{"formula": "GeVO₄", "sg": "Cmcm, No. 63", "xc": "DFT-HSE06", "volume per atom [Å³/atom]": 11}
{"formula": "B2 PdIn", "case": "vanadium dopant on an indium site, site fraction 1/16", "xc": "DFT-HSE06", "remark": "doubtful: the run may have ended in a false, metastable or unconverged electronic or spin state", "electronic DOS in a window of about ±0.4 eV centered on the Fermi energy [states/eV per atom]": 0.328, "near-EF spin polarization [%]": 10.09, "total magnetic moment per cell [μB]": 2.724, "maximum local spin moment [μB]": 2.530}
{"formula": "SrCaLaSbO₆", "sg": "Pc, No. 7", "xc": "DFT-r2SCAN", "elastic tensor component C46 [GPa]": 5.8}
{"formula": "Ag8ZnAl4", "sg": "C2/m", "xc": "DFT-r2SCAN", "400–700 nm absorption cross section per volume of a sphere in water in the small-particle limit [μm²/μm³]": 15, "700–1350 nm absorption cross section per volume of a sphere in water in the small-particle limit [μm²/μm³]": 3.2}
{"formula": "Y₂O₂Te", "sg": "I4/mmm, No. 139", "xc": "r2SCAN+rVV10", "ΔEf [eV/atom]": -3.3}
{"formula": "Al4(P2S6)3", "sg": "C2", "case": "neutral Al vacancy, site 2a at 0 0 0, Al-rich", "xc": "r2SCAN+rVV10", "formation energy E_f [eV]": 5.5}
{"formula": "YMgRh₄In₂", "sg": "P4/mmm, No. 123", "xc": "DFT-r2SCAN", "linear strain along a (%) per 1% increase in volume": 0.34, "percent expansion of the c axis for 1% volume expansion": 0.32}
{"formula": "Nb₂Sn₃Pb", "sg": "Fdd2, No. 43", "xc": "DFT-r2SCAN", "lattice parameter along the a axis [Å]": 5.689, "unit cell dimension b [Å]": 19.50, "c [Å]": 9.938, "volumetric mass density [g/cc]": 9.028, "⟨dNN⟩ [Å]": 2.911}
{"formula": "RbZnScF6", "sg": "Imma", "xc": "DFT-r2SCAN", "modulus of the zinc nuclear quadrupole coupling e²Qq/h [MHz]": 12.9, "highest Zn NQR frequency [MHz]": 3.83, "principal EFG component Vzz at the Sc site [×10²¹ V/m²]": 2.39, "asymmetry parameter η of the Sc EFG tensor": 0.89, "modulus of the scandium nuclear quadrupole coupling e²Qq/h [MHz]": 12.7, "highest Sc NQR frequency [MHz]": 2.49}
{"formula": "C₁₆H₄Cl₄N₄", "sg": "P1̄, No. 2", "case": "at 1 GPa", "xc": "r2SCAN+D3(BJ)", "volume per atom [Å³/atom]": 12, "experiment": "C16H4Cl4N4 (P-1) at ambient pressure: volume = 12.89 Å³/atom (296 K, diffraction)"}
{"formula": "AuO", "sg": "I41/a", "case": "(110) surface, 9.6 Å film", "xc": "DFT-HSE06", "theoretical bandgap energy [eV]": 0.4}
{"formula": "ordered Mg₀.₅Hg₀.₂₅Zn₀.₂₅Se", "sg": "I4̄2m, No. 121", "xc": "r2SCAN+rVV10", "hydrostatic pressure coefficient of the energy gap [meV/GPa]": 55.5, "theoretical dE_g/d ln V [eV]": -3.05, "theoretical logarithmic volume derivative of the minimum direct bandgap [eV]": -3.05, "inverse volume compressibility [GPa]": 55.0}
{"formula": "CsSnSe₃", "sg": "P1̄, No. 2", "case": "hydrogen at an interstitial site, under the most favorable growth conditions for the defect", "xc": "r2SCAN+rVV10 with HSE06 band edges", "formation energy at the VBM for charge state +1 [eV]": 0.18, "formation energy at the VBM for charge state 0 [eV]": 1.98, "formation energy at the VBM for charge state -1 [eV]": 3.89}
{"formula": "rock salt-structured LiCl(001) with a Sb(0001) overlayer", "xc": "r2SCAN+rVV10 with HSE06 band edges", "n-type SBH [eV]": 4.25}
{"formula": "Cu₄SiP₈", "sg": "I4₁/a, No. 88", "xc": "HSE06 + SOC", "electrical conductivity per relaxation time σ/τ of the undoped material at 900 K [×10¹⁸ per Ω m s]": 0.00011}
{"formula": "ordered ZnSe₀.₅S₀.₅", "sg": "P4̄m2, No. 115", "xc": "DFT-r2SCAN", "remark": "signs depend on the cell's orientation", "frequency-doubling coefficient d31 [pm/V]": 15.0}
{"formula": "Mn₂TiSe₆", "sg": "C2/m, No. 12", "xc": "r2SCAN+rVV10", "principal EFG component Vzz at the Mn site [×10²¹ V/m²]": -0.96, "asymmetry parameter η of the Mn EFG tensor": 0.88, "modulus of the manganese nuclear quadrupole coupling e²Qq/h [MHz]": 7.62, "highest Mn NQR frequency [MHz]": 2.06, "principal EFG component Vzz at the Ti site [×10²¹ V/m²]": -1.85, "asymmetry parameter η of the Ti EFG tensor": 0.02}
{"formula": "NbNi₂CoAl₂", "sg": "Pmma, No. 51", "xc": "r2SCAN+rVV10", "volume per atom [Å³/atom]": 12}
{"formula": "La12Ni6Ga", "sg": "Im-3", "xc": "DFT-r2SCAN", "PDOS(EF) of lanthanum 5d orbitals per eV per atom of La": 1.00, "PDOS(EF) of lanthanum 4f orbitals per eV per atom of La": 0.11, "PDOS(EF) of nickel 3d orbitals per eV per atom of Ni": 0.25, "PDOS(EF) of gallium 4s orbitals per eV per atom of Ga": 0.047, "PDOS(EF) of gallium 4p orbitals per eV per atom of Ga": 0.41}
{"formula": "Sr₂Ca₂SbAsO", "sg": "I4mm, No. 107", "case": "at a temperature of 600 K", "xc": "r2SCAN+rVV10", "lattice thermal conductivity [W/m·K]": 1.8, "lattice thermal conductivity κ_pure of isotopically pure material [W/m·K]": 1.8, "lattice thermal conductivity at a crystallite size of 100 nm [W/m·K]": 1.5, "lattice thermal diffusivity αL [mm²/s]": 1.2, "volumetric specific heat at constant volume [MJ/(m³ K)]": 1.57, "anharmonic linewidth/frequency (heat-capacity-weighted, %)": 4.5}
{"formula": "MgZn₂Se₃", "sg": "Cmc2₁, No. 36", "case": "(010)-oriented surface", "xc": "DFT-r2SCAN", "surface formation energy [J m⁻²]": 0.4}
{"formula": "RbZnUTe₃", "sg": "P2₁/m, No. 11", "xc": "r2SCAN+rVV10", "magnetization [T]": 0.16}
{"formula": "In₃GaN₃Sb", "sg": "Amm2, No. 38", "xc": "MACE-MPA-0 (machine-learned potential)", "remark": "without LO-TO splitting", "highest Γ-point phonon frequency [1/cm]": 483}
{"formula": "Cr₂B", "case": "thin (010)-oriented layer, thickness ≈ 7 Å, Mo substituted for the outermost Cr", "xc": "DFT-PBEsol", "theoretical bandgap energy [eV]": 0.0}
{"formula": "Hf₂ZnAl₃", "sg": "R3̄m, No. 166", "xc": "DFT-r2SCAN", "ħω_p (intraband, unscreened) [eV]": 3.37, "minimum principal-axis bare plasma energy ħω_p,min [eV]": 3.25, "lowest volume plasmon energy Ep [eV]": 15.98, "αs (opaque sample) [%]": 44, "luminous transmittance of a 10 nm thick film [%]": 16, "bandwidth of hyperbolic dispersion [eV]": 0.00}
{"formula": "LaNi₂Sn₂", "sg": "P4/nmm, No. 129", "xc": "DFT-r2SCAN", "ħω_p (intraband, unscreened) [eV]": 4.34, "minimum principal-axis bare plasma energy ħω_p,min [eV]": 3.82, "lowest volume plasmon energy Ep [eV]": 13.83, "plasmonic figure of merit −ε′/ε″ at 633 nm": 0.09, "αs (opaque sample) [%]": 45, "luminous transmittance of a 10 nm thick film [%]": 38}
{"formula": "Tb₃CuSiSe₇", "sg": "P6₃, No. 173", "case": "vacancy on the copper sublattice", "xc": "DFT-HSE06", "remark": "further charges may be stable; 4f levels left out", "trap level Et − Ev (0/+1) [eV]": 0.07, "trap depth Ec − Et (0/+1) [eV]": 2.29, "trap level Et − Ev (−1/0) [eV]": 0.21, "trap depth Ec − Et (−1/0) [eV]": 2.15}
{"formula": "Rb₂CaBrClI₂", "sg": "Immm, No. 71", "xc": "DFT (LDA)", "remark": "doubtful: the cell and its end members may not have kept one structure", "E_mix (ref. Rb₂CaCl₂I₂ and Rb₂CaBr₂I₂, both I4/mmm) [meV per atom]": 1.240}
{"formula": "YCuF5", "sg": "C2/c", "case": "at 300 K", "xc": "DFT-r2SCAN", "cutoff frequency for 50% of the phonon heat transport [1/cm]": 67, "cutoff frequency for 90% of the phonon heat transport [1/cm]": 291}
{"formula": "CaCuPuSe₃", "sg": "Cmcm, No. 63", "xc": "DFT-r2SCAN", "ΔEf [eV/atom]": -1.6}
{"formula": "Yb₂Ti₂O₇", "sg": "Fd3̄m, No. 227", "xc": "DFT-HSE06", "net spin moment [μ_B/atom]": 0.2}
{"formula": "ScZr₂TaC₄", "sg": "P2/m, No. 10", "xc": "DFT-r2SCAN", "DOS(EF) [per eV per atom]": 0.14}